DFT results

alpha-Ti (space group P63/mmc) (+1.6% biaxial strain in the (0001) plane, other dimensions held) was studied in PET-MAD-S 1.6 (machine-learned potential), where its lowest zone-center optical phonon frequency (negative if imaginary) equals 118.3 cm-1.
α-LiGaO2 (space group R-3m) was studied in PBE, where its lowest zone-center optical phonon frequency (negative if imaginary) equals 186.9 cm-1, its average ε_∞ equals 3.756, its directionally averaged long-wavelength refractive index equals 1.938 and its birefringence n_∥ − n_⊥ relative to the optic axis equals -0.171. When LiGaO2 (Pna21) is measured, the electronic permittivity is 3.05 (along a) and the refractive index is 1.735 (single crystal, at 1600 nm, greatest principal value, x and z indices not resolved).
B2 RuTi (ε_biax = +1% in the (001) plane) was studied in MACE-MPA-0 (machine-learned potential), where its lowest zone-center optical phonon frequency (negative if imaginary) equals 200.6 cm-1.
cubic LaH2 (ε_biax = +1% in the (001) plane) was studied in PBEsol, where its lowest zone-center optical phonon frequency (negative if imaginary) equals 827.3 cm-1, its 300 K lattice-scattering resistivity in the basal plane equals 16.97 μΩ cm, its ρ_c (phonon-limited, 300 K) equals 15.88 μΩ cm, its total EPC strength λ equals 0.198 and its electron mean free path at 300 K equals 10.39 nm. In the lab, unstrained LaH2 (Fm-3m) shows a resistivity of 30 μΩ cm (295 K).
Within PBEsol, Mo3Ti (space group P4/mmm, no. 123) is found to have a lowest zone-center optical phonon frequency (negative if imaginary) of 152.3 cm-1, a 300 K lattice-scattering resistivity in the basal plane of 6.361 μΩ cm, a ρ_c (phonon-limited, 300 K) of 7.492 μΩ cm and an electron mean free path at 300 K of 11.03 nm.
Within PBEsol, TiZr2N (space group P63/mmc, no. 194) is found to have a lowest zone-center optical phonon frequency (negative if imaginary) of 49.78 cm-1.
Within MACE-MPA-0 (machine-learned potential), AlB2N2P (space group P3m1, no. 156) is found to have a lowest zone-center optical phonon frequency (negative if imaginary) of 161.4 cm-1.
Within PBEsol, 2H-NbLiS2 is found to have a lowest zone-center optical phonon frequency (negative if imaginary) of 61.69 cm-1, a mean κ_lat (T = 300 K) of 15.80 W/(m K), a 300 K lattice thermal conductivity (LTC) transverse to the c axis of 21.79 W/(m K) and an orientation-averaged phonon thermal conductivity at 300 K for isotopically pure material of 16.05 W/(m K).
ordered Cd0.5Hg0.5Se0.5Te0.5 (space group P3m1, no. 156) was studied in LDA, where its lowest zone-center optical phonon frequency (negative if imaginary) equals 23.32 cm-1.
AlPtTi2 (space group P3m1, no. 156) was studied in PBEsol, where its lowest zone-center optical phonon frequency (negative if imaginary) equals 95.98 cm-1.
Cu2RuNi (space group I4/mmm, no. 139) was studied in MACE-MPA-0 (machine-learned potential), where its lowest zone-center optical phonon frequency (negative if imaginary) equals 146.6 cm-1.
PtIrMoW (space group Pmm2, no. 25) was studied in r2SCAN, where its lowest zone-center optical phonon frequency (negative if imaginary) equals 106.0 cm-1.